Computed values

Crystal & Space group & Case & Method & Remark & Result & experiment \\
\hline
V$_5$Co & Cmmm, #65 & - & DFT (PBEsol) & - & density of states within about 0.2 eV of the Fermi level 0.946 states/eV per atom & - \\
HfSb & Cmcm, #63 & - & r2SCAN meta-GGA & - & plasma frequency 2.30 eV; rms Fermi velocity 2.85 ×10⁵ m/s; resistivity times mean free path 28.0 ×10⁻¹⁶ Ω m²; lowest plasma frequency 2.19 eV; highest plasma frequency 2.37 eV; resistivity times mean free path along best axis 26.4 ×10⁻¹⁶ Ω m² & - \\
Pb10ZnCr6Si2O32F2 & P-1 & - & r2SCAN meta-GGA & - & energy above hull 4 meV/atom; cohesive energy 4.78 eV/atom; density 6.44 g/cm³; formation energy with spin-orbit coupling -1.839 eV/atom & density 6.42 g/cm³ (hemihedrite, single crystal, directly measured) \\
YPSe$_3$S & P$\bar{1}$, #2 & substitutional F impurity at the S site & HSE06 hybrid DFT & - & transition level above valence band (+1/0) 0.77 eV; transition level below conduction band (+1/0) 1.38 eV; transition level above valence band (0/-1) 1.10 eV; transition level below conduction band (0/-1) 1.05 eV & - \\
YbPd & Pm$\bar{3}$m, #221 & - & r2SCAN meta-GGA & - & permittivity at 633 nm (ε1) -13; permittivity at 633 nm (ε2) 11 & - \\
NaHgPO$_4$ & Cmcm, #63 & conduction-band electrons & HSE06 with spin–orbit coupling & - & Seebeck coefficient at 600 K (doping 1e+18 per cm³) -478 μV/K; Seebeck coefficient at 600 K (doping 1e+19 per cm³) -283 μV/K; Seebeck coefficient at 600 K (doping 1e+20 per cm³) -113 μV/K & - \\
CsNiAs & P4/nmm, #129 & - & r2SCAN+rVV10 & - & barrier to sliding 0.15 meV/Å²; barrier to sliding, at the harder gap if there are two 0.15 meV/Å² & - \\
ZrNi$_4$Ag & F$\bar{4}$3m, #216 & biaxial ε$_∥$ = -1.2%, (001) plane & DFT (PBEsol) & - & resistivity from phonons at 300 K (in the basal plane) 12.63 μΩ cm; resistivity from phonons at 300 K (along c) 13.25 μΩ cm; electron-phonon coupling constant λ 0.138; electrons' mean free path at 300 K 9.884 nm & - \\
MoB–Si(111) interface & - & - & r2SCAN meta-GGA & - & interface energy 1.62 J/m² & - \\
V2AlC MAX phase & P63/mmc & - & r2SCAN meta-GGA & - & resistivity at 300 K (a) 14 μΩ cm; resistivity at 300 K (c) 62 μΩ cm & resistivity 25 μΩ cm (211 MAX phase, 300 K), resistivity 26 μΩ cm (295 K) \\
KTlSeS & Ima2, #46 & under uniaxial strain of +0.75% in the [010] direction & DFT (PBEsol) & doubtful & static dielectric constant 12.6 & - \\
Ba$_2$IrO$_4$ & P4/mmm, #123 & - & vdW-DF2 & - & magnetic moment 0.00 μB/atom & - \\
Sc2InS & P63/mmc & - & r2SCAN meta-GGA & - & magnetic moment 0.00 μB/atom & - \\
Ca$_2$HfZrN$_4$ & P2/m, #10 & p-type carriers & HSE06 with spin–orbit coupling & - & Seebeck coefficient at 600 K (doping 1e+18 per cm³) 551 μV/K; Seebeck coefficient at 600 K (doping 1e+19 per cm³) 356 μV/K; Seebeck coefficient at 600 K (doping 1e+20 per cm³) 181 μV/K; Seebeck coefficient at 600 K (doping 1e+21 per cm³) 71 μV/K & - \\
Mg2PN3 & Cmc21 & +1% uniaxial strain along [001] & DFT (PBEsol) & - & volume 10.9 Å³/atom & unstrained Mg2PN3 (Cmc21): volume 10.87 Å³/atom (diffraction) \\
Au$_3$Cu–3C-SiC(100) interface & - & - & r2SCAN with HSE06 band edges & this method failed its lab check & electron barrier 0.26 eV; hole barrier 1.97 eV & - \\
Ca2Cu3ZnSn4 & P-4m2 & - & r2SCAN meta-GGA & - & mean Bader basin volume (Ca) 15.1 Å³; mean Bader basin volume (Cu) 18.6 Å³; mean Bader basin volume (Zn) 17.9 Å³; mean Bader basin volume (Sn) 27.5 Å³ & - \\
MgNiIn & I4mm, #107 & - & PBEsol+DMFT & - & calculated band gap 0.00 eV & - \\
SmIr$_3$B$_2$ & P6/mmm, #191 & - & r2SCAN meta-GGA & - & field gradient's asymmetry (B) 0.00 & - \\
Lu2Ge2O7 & P43212 & - & OFR2 & doubtful & hole mass (harmonic mean over directions) 2.338 m_e & - \\
Na$_2$Cu$_3$Ge$_4$O$_{12}$ & P$\bar{1}$, #2 & temp. 600 K & r2SCAN meta-GGA & - & frequency below which heat is carried (50%) 52 cm-1; frequency below which heat is carried (90%) 245 cm-1 & - \\
Sr$_3$InGaSi$_2$ & Imm2, #44 & - & r2SCAN meta-GGA & - & unscreened plasma energy of free electrons 2.43 eV; least unscreened plasma energy over polarisations 0.96 eV; lowest plasmon 0.70 eV; interband onset 0.59 eV; width of clear window above plasmon 0.00 eV; sunlight absorbed by an opaque piece 59 % & - \\
O1-NiO2 & P-3m1 & Ni vacancy, in equilibrium with the phases into which the crystal would decompose & r2SCAN+rVV10 with HSE06 band edges & further charges may be stable & formation energy with Fermi level in mid gap 4.52 eV & - \\
L12 Pt$_3$Al(100) slab & - & a half-occupied layer of Pt termination above PtAl & r2SCAN meta-GGA & - & tensile surface stress averaged over directions 1.6 N/m & - \\
Y$_2$SnTe$_4$ & C2/m, #12 & temp. 300 K & r2SCAN+rVV10 & - & frequency below which heat is carried (50%) 30 cm-1; frequency below which heat is carried (90%) 92 cm-1 & - \\
Rb$_2$Se$_2$ & P$\bar{6}$2m, #189 & substitutional O impurity at the Se site, on the 2e position, fractional coordinates 0, 0, 0.3 & r2SCAN+rVV10 with HSE06 band edges & - & transition level above valence band (+1/0) 0.60 eV; transition level below conduction band (+1/0) 1.27 eV; transition level above valence band (0/-2) 1.83 eV; transition level below conduction band (0/-2) 0.04 eV & - \\
IrPtRu2Ni4Si4 & I4mm & - & r2SCAN meta-GGA & doubtful: the cells may be in different spin or electronic states, so their differences needn't come from the stated change & density 10.55 g/cm³; mean distance to the nearest neighbour 2.327 Å & - \\
hafnium ditelluride & P$\bar{3}$m1, #164 & - & PET-OMAD-S (machine-learned potential) & without LO-TO splitting & highest zone-center phonon 184 cm-1 & - \\
La$_2$H$_4$Po & R$\bar{3}$m, #166 & - & r2SCAN meta-GGA & - & nearest neighbours (La–H) 2.40 Å; nearest neighbours (H–Po) 3.33 Å & - \\
C10H14Cl4 & P21 & - & r2SCAN+rVV10 shifted to the HSE06 gap & - & onset of direct absorption at 1 per μm 6.00 eV; calculated onset above band gap 0.00 eV; onset of direct absorption at 10 per μm 6.00 eV; direct absorption at 589 nm 0.00 per μm; efficiency of an ideal solar cell 0.5 μm thick by direct absorption 0.0 % & - \\
tetragonal Ga$_2$AsP(100) [zincblende (110)]/cubic RuSi(110) interface & - & - & r2SCAN+rVV10 with HSE06 band edges & - & valence offset (film less substrate) -0.66 eV; conduction offset (film less substrate) 0.40 eV & - \\
Pd$_4$SnBi & F$\bar{4}$3m, #216 & - & WC & - & formation energy -0.15 eV/atom & - \\